crystal, symmetry, system, functional, remark, compression modulus [GPa], experiment
ScNiSi, Pnma, -, r²SCAN, -, 142, -
LaPd₅Al₂, #139, -, r²SCAN, -, 131, -
AgCuZn2Au2Si2Te8, P2, -, r²SCAN, -, 54, -
Ag₂HgSnTe₃S, #8, -, r²SCAN+rVV10, -, 40, -
HfIn2Sn, I-4m2, -, PET-OMat-S (machine-learned potential), -, 73, -
La₃Ti₄O₁₂, #38, -, r²SCAN+rVV10, -, 196, -
Tm2O2S, P-3m1, -, r²SCAN+rVV10, -, 142, -
LaRu4Sb12, Im-3, -, revPBE+D3, -, 111, bulk modulus = 98 GPa
Sr3In3Ga2, Cmcm, -, r²SCAN, -, 39, -
SrCaMgAsP, Cmc21, -, r²SCAN+rVV10, -, 49, -
Mg₆RhSb₂, #189, -, r²SCAN, -, 54, -
Sc₂CuGa, #123, -, SG4, -, 92, -
Ba₆YCu₃O₁₁, #8, -, r²SCAN, -, 83, -
Cd2Sn2S3Se, R3m, -, r²SCAN, -, 67, -
Y₂Co₃Al, #166, -, r²SCAN, -, 95, -
NbMn₈Fe₃, #156, -, PBEsol, doubtful, 225, -
Hf3Zr2Ni2, C2/c, -, r²SCAN, -, 122, -
MgHfMoO₆, #102, -, r²SCAN, -, 176, -
PbNi(SeO₃)₂, #36, -, r²SCAN+U, -, 68, -
BaSr3Zn8, P3m1, -, r²SCAN, -, 38, -
NiPtO2, R-3m, -, r²SCAN, -, 225, -
ZnNi₉O₁₀, #2, -, r²SCAN+U+rVV10, -, 217, -
V₃Re₄Co, #229, -, r²SCAN, -, 299, -
CuBSeS, I212121, 1 + 1 superlattice, SevenNet-0+D3(BJ) (machine-learned potential), -, 107, -
La₂ScIn₂, #12, -, r²SCAN, -, 49, -
Ba₅InGe₂, #140, -, r²SCAN, -, 23, -
Na₂MnCl₄, #55, -, r²SCAN+U, -, 30, -
Ca3PBrCl2, P4/mmm, -, vdW-DF2, -, 40, -
GeV₂O₇, #15, -, r²SCAN+U, -, 168, -
Mo₄Fe₂C, #227, -, r²SCAN, -, 259, -
Ni2Te, P4/nmm, -, r²SCAN, -, 129, -
Ca₃Ga₃Sn₂O₁₂, #230, -, r²SCAN, -, 129, -